First-principles data

Ag₅Cl₂F₃ (No. 12) was studied in HSE06, where its theoretical least direct gap equals 1.91 eV and its theoretical band gap with spin-orbit coupling equals 1.66 eV. Within HSE06, CuGeAsS (No. 160) is found to have a theoretical least direct gap of 0.39 eV. KPbCrF6 (P-31c) was studied in HSE06, where its theoretical least direct gap equals 5.21 eV and its theoretical band gap with spin-orbit coupling equals 4.77 eV. the potassium manganese tin iodide KMnSnI₅ (No. 15) was studied in r2SCAN+U+rVV10, where its theoretical least direct gap equals 2.54 eV and its theoretical band gap with spin-orbit coupling equals 2.30 eV. Within HSE06, cubic Cu₃B₇O₁₃Br is found to have a theoretical least direct gap of 3.16 eV. Within HSE06, the sodium neptunium plutonium sulfide Na₃NpPu₃S₈ (No. 166) is found to have a theoretical least direct gap of 2.19 eV. CaSn(CO₃)₂ (No. 14) was studied in r2SCAN, where its theoretical least direct gap equals 3.73 eV. Cs₅KAsI₃ (No. 26) (non-spin-polarized) was studied in r2SCAN, where its theoretical least direct gap equals 0.26 eV. Within HSE06, the sodium thallium mercury chloride NaTlHg₂Cl₈ (No. 2) is found to have a theoretical least direct gap of 3.09 eV, a theoretical band gap with spin-orbit coupling of 2.82 eV and a theoretical least direct gap with spin-orbit coupling of 3.09 eV. AgCd2GaS4 (I-42m) was studied in GW (G₀W₀@r2SCAN), where its theoretical least direct gap equals 2.21 eV, its quasiparticle weight at valence top equals 0.77, its quasiparticle weight at conduction bottom equals 0.81, its theoretical band gap with spin-orbit coupling equals 2.20 eV and its theoretical least direct gap with spin-orbit coupling equals 2.20 eV. As measured, AgCd2GaS4 (orthorhombic) has an optical gap of 2.15 eV (300 K, n-type). As measured, AgCd2GaS4 (Pmn21) has a band gap of 2.28 eV (single crystal, 297 K, optical absorption edge). the mercury zinc sulfide HgZn₂S₃ (No. 43) was studied in r2SCANh, where its theoretical least direct gap equals 2.08 eV, its theoretical band gap with spin-orbit coupling equals 2.06 eV, its density equals 5.52 g/cm³ and its energy above competing phases equals 19 meV/atom. Within HSE06, orthorhombic lanthanum indate is found to have a theoretical least direct gap of 4.34 eV, a density of 7.16 g/cm³ and an energy above competing phases of -15 meV/atom. Within HSE06, CsK₂BAs₂ (No. 15) is found to have a theoretical least direct gap of 2.58 eV and a theoretical band gap with spin-orbit coupling of 2.07 eV. Within HSE06, Ac₂In(SH)S₄ (No. 36) is found to have a theoretical least direct gap of 2.35 eV, a theoretical band gap with spin-orbit coupling of 2.35 eV and a theoretical least direct gap with spin-orbit coupling of 2.35 eV. the sodium holmium scandium selenide Na₃Ho₂ScSe₆ (No. 12) was studied in HSE06 (remark: 4f levels left out), where its theoretical least direct gap equals 3.05 eV. AcAgOSe (No. 129) was studied in HSE06, where its theoretical least direct gap equals 1.95 eV, its theoretical band gap with spin-orbit coupling equals 1.79 eV and its theoretical least direct gap with spin-orbit coupling equals 1.79 eV. the Cr-Co-Ru-Al compound CrCoRuAl (No. 216) was studied in HSE06, where its theoretical least direct gap equals 0.50 eV. Within HSE06, KAuO₂ (potassium aurate) (No. 47) is found to have a theoretical least direct gap of 3.40 eV, a theoretical band gap with spin-orbit coupling of 2.94 eV and a theoretical least direct gap with spin-orbit coupling of 3.46 eV. Within HSE06, the tantalum niobium oxide TaNbO₅ (No. 9) is found to have a theoretical least direct gap of 4.31 eV, a theoretical band gap with spin-orbit coupling of 4.31 eV and a theoretical least direct gap with spin-orbit coupling of 4.31 eV. Within HSE06, Tl₂IF₅ (No. 2) is found to have a theoretical least direct gap of 3.65 eV, a theoretical band gap with spin-orbit coupling of 3.26 eV and a theoretical least direct gap with spin-orbit coupling of 3.56 eV. Sr3Ga2O6 (R-3) was studied in r2SCANh, where its theoretical least direct gap equals 4.29 eV, its theoretical band gap with spin-orbit coupling equals 4.28 eV, its density equals 4.67 g/cm³ and its energy above competing phases equals 45 meV/atom. C10H12F2O2S (P21) was studied in HSE06, where its theoretical least direct gap equals 4.85 eV and its theoretical band gap with spin-orbit coupling equals 4.58 eV. Within r2SCAN, the gallium aluminum antimonide GaAl₂Sb₃ (No. 119) is found to have a theoretical least direct gap of 1.08 eV. Within HSE06, the strontium tin oxide Sr₃Sn₂O₇ (No. 63) is found to have a theoretical least direct gap of 4.21 eV. Within HSEsol, ordered Hg₀.₇₅Zn₀.₂₅Se (No. 215) is found to have a theoretical least direct gap of 0.33 eV, a theoretical band gap with spin-orbit coupling of 0.20 eV, a density of 7.64 g/cm³ and an energy above competing phases of 10 meV/atom. Within HSE06, (H₃O)UVO₆ (No. 14) is found to have a theoretical least direct gap of 3.92 eV, a theoretical band gap with spin-orbit coupling of 3.69 eV and a theoretical least direct gap with spin-orbit coupling of 3.69 eV. the magnesium beryllium selenide MgBeSe₂ (No. 122) was studied in r2SCAN, where its theoretical least direct gap equals 3.26 eV. Gd₂Cu₂O₂TeS (No. 99) was studied in HSE06, where its theoretical least direct gap equals 1.92 eV and its theoretical band gap with spin-orbit coupling equals 1.77 eV. Gd₂NBr₃ (No. 2) was studied in HSE06, where its theoretical least direct gap equals 4.26 eV. Within HSE06, BaLuYTiO6 (Pc) is found to have a theoretical least direct gap of 4.83 eV. Within HSE06, ponomarevite (K₄Cu₄OCl₁₀) is found to have a theoretical least direct gap of 3.04 eV. the barium vanadium oxide Ba₃V₂O₇ (No. 139) was studied in HSE06, where its theoretical least direct gap equals 2.26 eV.